* B2 Be1 Na2 O5 [#15], sodium vacancy, at the allowed chemical potentials that minimize its formation energy: r2SCAN with HSE06 band edges (remark: further charges may be stable) formation energy at the VBM for charge state 0 1.80 eV, formation energy at the VBM for charge state -1 3.87 eV
* monolayer α-In2Se3 (tetrahedral In down) on Ta2Se: r2SCAN+rVV10 unrelaxed work of adhesion 0.330 J m⁻², height of the monolayer above the substrate surface 3.145 Å, contact work function 3.766 eV, vacuum level shift on adding the 2D layer 1.688 eV
* ordered TiGe₀.₅Si₁.₅ [#20]: r2SCAN reflectance (λ = 450 nm) 47 %, reflectance (λ = 550 nm) 50 %, reflectance (λ = 633 nm) 50 %, reflectance (λ = 650 nm) 50 %
* Ra₂CmO₄ [#55]: r2SCAN calculated direct gap Eg^dir 0.61 eV
* scandium iridium boride Sc₃IrB₇ [#63]: r2SCAN interband part of Im ε(ω) at a photon energy of 3 eV 12, interband part of Im ε(ω) at a photon energy of 5 eV 9.2
* N1 Sb1 Sr2 Zn1 [#11], temperature: 600 K: r2SCAN+rVV10 cubic anharmonic force as a percentage of the harmonic force at classical thermal displacements 27, Γ_4ph as a percentage of Γ_total for heat-carrying phonons 13, coherences' conductivity κC as a percentage of total lattice thermal conductivity 11
* intermetallic SrPd₂Al [#194]: r2SCAN basal-plane ρe-ph at room temperature 8.095 micro-ohm cm, ρc (phonon-limited, 300 K) 30.29 micro-ohm cm, λ 0.298, electronic MFP λe (T = 300 K) 11.97 nm
* cubic perovskite SrNbO₃: PBEsol volume 13.0 Å³/atom; vs experiment: SrNbO3 (Pnma): volume = 13.07 Å³/atom (diffraction)
* triclinic bismuth nickelate: r2SCAN+U+rVV10 maximum magnetic moment on an individual atom 1.66 μ_B, μ0M 0.00 T, E(lowest non-FM order) − E(FM) -62 meV per magnetic atom; vs experiment: ordered moment = 1.76 μB (for Ni, 5 K, neutron powder diffraction)
* α-quartz silica [#154], substitutional boron on the silicon site neighboring substitutional arsenic on the silicon site: HSE06 (remark: shallow levels aren't counted) maximum stable charge 1 e
* Y4PSe2S [P2/m], Br substituting for S, 1 in 4: HSE06 density of states within about 0.4 eV of the Fermi energy 0.328 states/eV per atom
* SiO₂(001) [P4₁2₁2]/K₂S₃(010) interface: r2SCAN+rVV10 with HSE06 band edges valence band offset ΔEv (positive if lower in the substrate) -3.69 eV, conduction band offset ΔEc (positive if lower in the substrate) 1.50 eV
* Ag4P2S7 [C2/c]: r2SCAN phonon free energy at 50 K 38 meV per atom, phonon free energy at 100 K 32 meV per atom, phonon free energy at 200 K 11 meV per atom, phonon free energy at 298 K -21 meV per atom, phonon free energy at 600 K -158 meV per atom, phonon free energy at 1000 K -398 meV per atom
* ZrCu9 [C2/m]: r2SCAN Zr 4d projected DOS at the Fermi level (states/eV per Zr atom) 1.25, Cu 3d projected DOS at the Fermi level (states/eV per Cu atom) 0.12
* barium promethium protactinium arsenide Ba₂PmPaAs₄ [#10]: r2SCAN+rVV10 hole effective mass along a direction 12° from [101] 0.21 m_e, hole effective mass along b 0.41 m_e, hole effective mass along a direction 9° from [101̄] 0.88 m_e
* Ca3Sn2PbSe6 [C2/m]: SevenNet-0 (machine-learned potential) arithmetic mean of the Voigt and Reuss shear moduli 19.59 GPa, polycrystalline Young's modulus (Hill) 51.51 GPa, polycrystalline Poisson's ratio ν (Hill average) 0.315, polycrystalline longitudinal sound velocity 3.751 km/s, polycrystalline shear wave velocity 1.950 km/s, Debye temperature from elastic constants 214.2 K